Simulation summary

MgC2 (#136); rev-vdW-DF2; C33: 113.0 GPa; C44: 13.92 GPa; Voigt-Reuss-Hill Poisson ratio ν_VRH: 0.349
MAX-phase Cr2AlC; r2SCAN+D4; C33: 357 GPa; C44: 134 GPa; C66: 144 GPa
Zr4AlGe (I422); HSE; C33: 236.2 GPa; C44: 97.56 GPa; Voigt-Reuss-Hill Poisson ratio ν_VRH: 0.224; polycrystalline longitudinal elastic wave velocity v_l: 5.919 km s⁻¹; speed of sound (shear waves, polycrystal): 3.529 km s⁻¹; Debye temperature Θ_D from the average sound velocity: 425.8 K
Zr3In (#194); HSE12s; C33: 204.4 GPa; C44: 50.58 GPa; Voigt-Reuss-Hill Poisson ratio ν_VRH: 0.291; polycrystalline longitudinal elastic wave velocity v_l: 4.853 km s⁻¹; speed of sound (shear waves, polycrystal): 2.634 km s⁻¹; Debye temperature Θ_D from the average sound velocity: 309.9 K
alpha-As2Te3; BEEF-vdW; C33: 27.2 GPa; C44: 23.6 GPa; C66: 5.8 GPa
cyanospinel K2Zn(CN)4; BEEF-vdW; C33: 25.1 GPa; C44: 3.5 GPa; C66: 3.5 GPa
YbAs (#225); optB88-vdW; C33: 152 GPa; C44: 17.7 GPa; C66: 17.7 GPa [expt.: C44 47 GPa (NaCl structure, single crystal, Brillouin scattering)]
Zr3Au2Ga (P4/mmm); GGA-PBEsol; C33: 212.7 GPa; C44: 87.42 GPa; direction-averaged Drude plasma frequency: 5.385 eV; Drude plasma frequency for light polarized in the basal plane: 6.186 eV; c-axis Drude plasma frequency: 3.234 eV; direction-averaged ρλ: 9.819 10⁻¹⁶ Ω m²
VB3 (R-3m); GGA-PBEsol; C33: 262.6 GPa; C44: 220.9 GPa; Voigt-Reuss-Hill Poisson ratio ν_VRH: 0.207; polycrystalline longitudinal elastic wave velocity v_l: 10.79 km s⁻¹; speed of sound (shear waves, polycrystal): 6.561 km s⁻¹; Debye temperature Θ_D from the average sound velocity: 1068 K
BaMgPF (P4/nmm); GGA-PBEsol; C33: 69.07 GPa; C44: 30.91 GPa; Voigt-Reuss-Hill Poisson ratio ν_VRH: 0.250; polycrystalline longitudinal elastic wave velocity v_l: 4.782 km s⁻¹; speed of sound (shear waves, polycrystal): 2.760 km s⁻¹; Debye temperature Θ_D from the average sound velocity: 328.1 K
Sc5GeTe4 (I4/m); GGA-PBEsol; C33: 178.6 GPa; C44: 26.19 GPa; Voigt-Reuss-Hill Poisson ratio ν_VRH: 0.273; polycrystalline longitudinal elastic wave velocity v_l: 4.601 km s⁻¹; speed of sound (shear waves, polycrystal): 2.573 km s⁻¹; Debye temperature Θ_D from the average sound velocity: 297.0 K
CrRh8 (#139); GGA-PBEsol; C33: 459.9 GPa; C44: 220.2 GPa; Voigt-Reuss-Hill Poisson ratio ν_VRH: 0.252; polycrystalline longitudinal elastic wave velocity v_l: 6.588 km s⁻¹; speed of sound (shear waves, polycrystal): 3.793 km s⁻¹; Debye temperature Θ_D from the average sound velocity: 529.9 K
Y3Au2Al (#123); GGA-PBEsol; C33: 113.7 GPa; C44: 41.91 GPa; Voigt-Reuss-Hill Poisson ratio ν_VRH: 0.318; polycrystalline longitudinal elastic wave velocity v_l: 3.944 km s⁻¹; speed of sound (shear waves, polycrystal): 2.036 km s⁻¹; Debye temperature Θ_D from the average sound velocity: 240.2 K
CeRu2Si2 (I4/mmm); AM05; C33: 247 GPa; C44: 76.6 GPa; C66: 123 GPa [expt.: C33 121.5 GPa (tetragonal ThCr2Si2-type, 300 K, elastic constants reported in earlier work)]
titanite-type CaSi2O5 (C2/c); optB86b-vdW; C33: 357 GPa; C44: 21.2 GPa; C66: 88.4 GPa
EuTiO3 (Pm-3m); r2SCAN+D3; C33: 377 GPa; C44: 108 GPa; C66: 108 GPa [expt.: C44 116.3 GPa (cubic perovskite, single crystal, 288 K, resonant ultrasound spectroscopy)]